Simulation summary

Formula & Space group & Case & Theory & Remark & Result & measured \\
\hline
Ag$_2$CdGeSe$_3$Te & Cm & - & optB88-vdW & doubtful: it includes the strain energy of another functional's geometry & ΔE$_f$ -0.2 eV atom⁻¹ & - \\
Hg & Cmmm & - & r2SCAN meta-GGA & - & ΔE$_f$ 0.0 eV atom⁻¹ & - \\
Sb$_2$Se$_3$ & P2$_1$/c & for T = 300 K & r2SCAN+rVV10 & - & κ$_{lat}$ (a axis) 1.2 W/(m·K); κ$_L$ along b 0.57 W/(m·K); lattice thermal conductivity κ$_l$ in the c direction 1.7 W/(m·K) & Sb2Se3 (Pnma): thermal conductivity 1 W/(m K) (300 K) \\
Sc$_3$ZnN & Imma & - & r2SCAN meta-GGA & - & D(E$_F$) 0.11 per eV per atom & - \\
Cs2AgTaS4 & Fddd & - & r2SCAN+rVV10 & - & ratio of bulk to shear moduli (K/G) 2.47; longitudinal elastic wave velocity (v$_l$) 2.56 km/s; transverse elastic wave velocity v$_t$ 1.31 km/s; average sound speed v$_{avg}$ 1.47 km/s; Debye temperature (Θ$_D$) 138 K; amorphous limit of the lattice thermal conductivity 0.29 W/(m·K) & - \\
Y$_6$GeSe$_2$S$_3$ & C2/m & - & r2SCAN meta-GGA & - & spectral width of the hyperbolic regime 0.00 eV; average interband contribution to Im(ε) in the 800–2500 nm range 16 & - \\
C11H19N3O6 & P-1 & - & r2SCAN+rVV10 & - & H–O nearest-neighbor distance 0.98 Å; H–N nearest-neighbor distance 1.05 Å; C–H nearest-neighbor distance 1.08 Å; C–O nearest-neighbor distance 1.25 Å; C–N nearest-neighbor distance 1.33 Å; minimum C–C interatomic distance 1.39 Å & - \\
AuCuGaAl & F-43m & on the lattice of NiCuGaAl & DFT (PBEsol) & - & density of states within about 0.2 eV of the Fermi energy 0.309 states/eV per atom; mean magnitude of the group velocity on the Fermi surface 7.471 10⁵ m/s & - \\
Cu2InGaO4 & P-3m1 & at 600 K & r2SCAN meta-GGA & - & κ$_{lat}$ (a axis) 4.6 W/(m·K); κ$_L$ along b 4.6 W/(m·K); lattice thermal conductivity κ$_l$ in the c direction 9.4 W/(m·K) & - \\
Y$_2$Ag$_3$BiS$_6$ & C2/m & - & HSE06 hybrid DFT & - & computed band gap 1.9 eV & - \\
amorphous GeTeSe (atomic ratio Ge:Te:Se = 25:39:36) & - & - & r2SCAN with HSE06's shift & a learned potential made the glass; this method failed a lab check: Tauc gap, between like materials & computed E$_{Tauc}$ 1.04 eV & - \\
gamma-Mg$_2$GeO$_4$ & - & (001) plane strained biaxially by -1% & TASK & - & computed band gap 5.4 eV & Mg2GeO4 (spinel, Fd-3m): optical gap 5.1 eV (film, spectroscopic ellipsometry) \\
KCo$_2$CrCl$_8$ & R-3 & - & r2SCAN+U+rVV10 & - & ⟨μ$_{spin}$(Co)⟩ including induced moments 3 Bohr magnetons; ⟨μ$_{spin}$(Cr)⟩ including induced moments 3 Bohr magnetons & - \\
CrSnSbO$_6$ & P4$_2$nm & for T = 300 K & r2SCAN+U & - & κ$_{lat}$ (a axis) 32 W/(m·K); κ$_L$ along b 32 W/(m·K); lattice thermal conductivity κ$_l$ in the c direction 39 W/(m·K) & - \\
HfRh$_2$Pd & P4/mmm & - & r2SCAN meta-GGA & - & average interband contribution to Im(ε) in the 800–2500 nm range 34 & - \\
Sr$_2$RhF$_8$ & C2/m & - & r2SCAN meta-GGA & - & band gap pressure coefficient -3.5 meV/GPa; computed dE_g/d ln V 0.21 eV; computed rate of change of the minimum vertical gap with the natural logarithm of volume 0.13 eV; d ln M/d ln V 0.07; bulk modulus under hydrostatic loading 60.5 GPa & - \\